With DFT-PBEsol, we obtain for NbMo₃ (No. 65) a lowest zone-centre optic mode frequency (negative when imaginary) of 108.9 cm⁻¹, an orientation-averaged linear thermal expansion coefficient αL(300 K) of 5.117 ppm/°C, a mode-averaged Grüneisen parameter at T = 300 K of 1.590, a CP(T = 300 K) of 94.64 J/(mol K) and a standard entropy at 298.15 K of 114.16 J/(mol K).

Calculations on Re₃SnAs₂P₄ (No. 139) (element: Sn) with a learned potential, harmonic, on a structure that the potential relaxed and DFT didn't yield a MLIP ratio of the top to the bottom of the first phonon gap (1 if gapless) of 1, an EZP (ML potential) of 44.6 meV atom⁻¹, a S_vib (298 K, MLIP) of 251 J/(mol K), an average vibrational frequency of Sn from a machine-learning potential of 164 cm⁻¹ and a √⟨u²⟩ per Cartesian direction for Sn at T = 298 K (machine-learned force field) of 0.061 Å.

With r²SCAN, harmonic, at constant volume, we obtain for CaIrH₃ (No. 221) (element: Ir) a harmonic heat capacity CV at 298 K (r2SCAN) of 68.0 J/(mol K).

With DFT-PBEsol, we obtain for Lu (No. 194) a lowest zone-centre optic mode frequency (negative when imaginary) of 72.34 cm⁻¹, an orientation-averaged linear thermal expansion coefficient αL(300 K) of 8.815 ppm/°C, a CTE perpendicular to c at 300 K of 5.748 ppm/°C, a CTE ∥ c at 300 K of 14.95 ppm/°C, a mode-averaged Grüneisen parameter at T = 300 K of 0.860 and a CP(T = 300 K) of 25.86 J/(mol K). Experiment gives it a linear thermal expansion coefficient of 9.9 10⁻⁶/K (polycrystal, 295 K, CRC Handbook value), a linear thermal expansion coefficient of 4.8 10⁻⁶/K (A3 (hP2), single crystal, in the basal plane, 297 K), a linear thermal expansion coefficient of 20 10⁻⁶/K (along c, 295 K, CRC Handbook rare-earth table), a Grüneisen parameter of 1.15 (hcp) and a heat capacity of 27.1 J/(mol K) (hcp, 293 K).

Calculations on GaAl2P3 (P3m1) with DFT-PBEsol yield a standard entropy at 298.15 K of 138.12 J/(mol K).

Calculations on PrBr (No. 194) with PET-OMat, quasi-harmonic to first order, at constant pressure (on a structure that the potential relaxed and DFT didn't) yield a MLIP-predicted specific heat at constant pressure at 300 K of 51.8 J/(mol K).

With DFT-PBE, we obtain for B2 YZn an orientation-averaged linear thermal expansion coefficient αL(300 K) of 13.03 ppm/°C, a mode-averaged Grüneisen parameter at T = 300 K of 1.327, a CP(T = 300 K) of 50.80 J/(mol K) and a standard entropy at 298.15 K of 85.32 J/(mol K).

Calculations on YSi (No. 62) with a learned potential, quasi-harmonic to first order, at constant pressure, on a structure that the potential relaxed and DFT didn't yield a MLIP-predicted specific heat at constant pressure at 300 K of 46.0 J/(mol K).

With DFT-PBEsol, we obtain for bcc Ta an orientation-averaged linear thermal expansion coefficient αL(300 K) of 6.664 ppm/°C, a mode-averaged Grüneisen parameter at T = 300 K of 1.773, a CP(T = 300 K) of 25.43 J/(mol K) and a standard entropy at 298.15 K of 41.25 J/(mol K). When it is measured, the linear thermal expansion coefficient is 6.5 10⁻⁶/K (300 K, experiment column), the Grüneisen parameter is 1.67, the heat capacity is 25.7 J/(mol K) (bcc, 298 K) and the standard entropy is 41.5 J/(mol K) (298 K).

With PBEsol, harmonic, at constant volume, we obtain for DyIrSi3 (I4mm) a harmonic Cv(298 K) from PBEsol of 110.5 J/(mol K).

Calculations on BaIr₂Al₉ (No. 191) (element: Al) with PBEsol, harmonic yield an ω_upper/ω_lower for the first phonon band gap (PBEsol, 1 if none) of 1.68, a ZPE (PBEsol) of 39.8 meV atom⁻¹, a vibrational entropy at 298 K (PBEsol) of 355 J/(mol K), a PBEsol aluminum phonon band center of 247 cm⁻¹, an aluminum mean force constant ⟨F⟩ calculated with PBEsol of 117 N/m and a one-dimensional root mean square displacement of aluminum atoms at 0 K (PBEsol) of 0.0564 Å.

With r²SCAN+U, harmonic, we obtain for Ca₂NiFeO₆ (No. 148) an ω_upper/ω_lower of the lowest-lying phonon gap (r2SCAN+U, 1 if none) of 1.07, a r2SCAN+U ZPE of 57.4 meV atom⁻¹ and a S_vib (298 K, r2SCAN+U) of 208 J/(mol K).

Calculations on CdZnS2 (P3m1) with DFT-PBEsol yield a standard entropy at 298.15 K of 133.40 J/(mol K).

With PET-OMAD-S (machine-learned potential), we obtain for ScRh (R-3m) an orientation-averaged linear thermal expansion coefficient αL(300 K) of 10.14 ppm/°C, a mode-averaged Grüneisen parameter at T = 300 K of 1.764, a CP(T = 300 K) of 47.50 J/(mol K) and a standard entropy at 298.15 K of 62.88 J/(mol K).

With r²SCAN+rVV10, harmonic, we obtain for BiHfTaS₆ (No. 146) a ratio of upper to lower edge energy of the lowest-energy phonon gap with the r2SCAN meta-GGA (taken as 1 if gapless) of 1.21, a zero-point vibrational energy (ZPVE) from the r2SCAN meta-GGA of 36.6 meV atom⁻¹, a DFT (r2SCAN) vibrational entropy at T = 298 K of 295.2 J/(mol K) and a harmonic heat capacity CV at 298 K (r2SCAN) of 205.2 J/(mol K).

Calculations on ZrOsH₆ (No. 216) (element: H) with a learned potential, harmonic, on a structure that the potential relaxed and DFT didn't yield a MLIP ratio of the top to the bottom of the first phonon gap (1 if gapless) of 1.21, an EZP (ML potential) of 167.7 meV atom⁻¹, a S_vib (298 K, MLIP) of 87.2 J/(mol K), an average vibrational frequency of H from a machine-learning potential of 1145 cm⁻¹ and a √⟨u²⟩ per Cartesian direction for H at T = 298 K (machine-learned force field) of 0.160 Å.

With a learned potential, harmonic, at constant volume, on a structure that the potential relaxed and DFT didn't, we obtain for potarite (PdHg) (No. 123) a lattice specific heat Cv at 298 K (harmonic phonons, ML potential) of 48.6 J/(mol K).

With DFT-PBEsol, we obtain for Ru₂RhAl₃ (No. 164) an orientation-averaged linear thermal expansion coefficient αL(300 K) of 7.833 ppm/°C, a mode-averaged Grüneisen parameter at T = 300 K of 1.808, a CP(T = 300 K) of 136.38 J/(mol K) and a standard entropy at 298.15 K of 149.52 J/(mol K).

Calculations on BaAc2PtO5 (P4/mbm) (element: Ba) with PBEsol, harmonic, at constant volume yield a harmonic Cv(298 K) from PBEsol of 193.5 J/(mol K).

With DFT-PBEsol, we obtain for CuPt-ordered InGaP₂ a standard entropy at 298.15 K of 117.04 J/(mol K).

With PET-OMAD-S (machine-learned potential), we obtain for zinc-blende InP an orientation-averaged linear thermal expansion coefficient αL(300 K) of 3.966 ppm/°C, a mode-averaged Grüneisen parameter at T = 300 K of 0.515, a CP(T = 300 K) of 45.26 J/(mol K) and a standard entropy at 298.15 K of 64.14 J/(mol K). As measured, it has a linear thermal expansion coefficient of 4.5 10⁻⁶/K (300 K), a Grüneisen parameter of 0.6 (high-temperature value, thermal expansion), a heat capacity of 45.2 J/(mol K) (zincblende, 300 K, labelled c_v) and a standard entropy of 59.8 J/(mol K) (298.15 K, evaluated compilation).

With a learned potential, harmonic, on a structure that the potential relaxed and DFT didn't, we obtain for KNaAl₂Si₆O₁₆ (No. 1) a MLIP ratio of the top to the bottom of the first phonon gap (1 if gapless) of 1.01, an EZP (ML potential) of 96.1 meV atom⁻¹ and a S_vib (298 K, MLIP) of 424 J/(mol K).

Calculations on Ir₂GaGe (No. 11) with a learned potential, harmonic, on a structure that the potential relaxed and DFT didn't yield a MLIP ratio of the top to the bottom of the first phonon gap (1 if gapless) of 1, an EZP (ML potential) of 31.4 meV atom⁻¹ and a S_vib (298 K, MLIP) of 132.0 J/(mol K).

Calculations on maldonite (Au₂Bi) with PBEsol with the coupling to phonons yield an electronic specific heat coefficient γ of 2.15 mJ/(mol K²). As measured, it has a Sommerfeld coefficient of 2.301 mJ/(mol K²) (by low-temperature heat capacity, on a single crystal).

Calculations on ZnGeN₂ (No. 160) with PET-OMAD-S (machine-learned potential) yield a standard entropy at 298.15 K of 73.32 J/(mol K).

With PET-OMAD-S (machine-learned potential), we obtain for Ba (Im-3m) an orientation-averaged linear thermal expansion coefficient αL(300 K) of 33.76 ppm/°C, a mode-averaged Grüneisen parameter at T = 300 K of 0.985, a CP(T = 300 K) of 25.55 J/(mol K) and a standard entropy at 298.15 K of 62.65 J/(mol K). In experiments on it, the linear thermal expansion coefficient is 20.6 10⁻⁶/K (298 K, CRC Handbook value), the Grüneisen parameter is 0.9 (bcc), the heat capacity is 28.2 J/(mol K) (298 K) and the standard entropy is 62.8 J/(mol K) (bcc, 298 K).

With DFT-PBEsol, we obtain for RbLiSe (No. 129) a standard entropy at 298.15 K of 113.22 J/(mol K).

With PBEsol+DMFT at 600 K with a fixed double counting, we obtain for Ti₃AlH (No. 221) (double counting: fixed, kelvin: 600) a DMFT magnetic-ion character of the band-edge states (lesser of the two edge values, 0 if there is no gap or a broad band defines it) of 0.0 % and an electronic heat capacity coefficient by DMFT of 13.5 mJ/(mol K²).

Calculations on K₂LiCuTe₂ (No. 115) (element: Cu) with r²SCAN+rVV10, harmonic yield a ratio of upper to lower edge energy of the lowest-energy phonon gap with the r2SCAN meta-GGA (taken as 1 if gapless) of 2.01, a zero-point vibrational energy (ZPVE) from the r2SCAN meta-GGA of 24.9 meV atom⁻¹, a DFT (r2SCAN) vibrational entropy at T = 298 K of 244.8 J/(mol K), an average vibrational frequency of Cu (r2SCAN) of 77 cm⁻¹, an average spring constant of copper atoms at the r2SCAN level with a dispersion correction of 25 N/m and a square root of the one-axis MSD of copper atoms at 0 K calculated with the r²SCAN functional of 0.0617 Å.

Calculations on Tb₃CuGeO₇ (No. 173) with a learned potential, harmonic, at constant volume, on a structure that the potential relaxed and DFT didn't yield a lattice specific heat Cv at 298 K (harmonic phonons, ML potential) of 239 J/(mol K).

With PET-OMAD-S (machine-learned potential), we obtain for L12 ScGa3 (Pm-3m) a lowest zone-centre optic mode frequency (negative when imaginary) of 123.8 cm⁻¹, an orientation-averaged linear thermal expansion coefficient αL(300 K) of 19.25 ppm/°C, a mode-averaged Grüneisen parameter at T = 300 K of 1.882, a CP(T = 300 K) of 98.28 J/(mol K) and a standard entropy at 298.15 K of 142.56 J/(mol K).

Calculations on spinel Co2TiO4 (Fd-3m) with PET-OMat, harmonic, at constant volume, on a structure that the potential relaxed and DFT didn't yield a lattice specific heat Cv at 298 K (harmonic phonons, ML potential) of 138.6 J/(mol K). When Co2TiO4 (Fd-3m) is measured, the heat capacity is 160.48 J/(mol K) (298 K).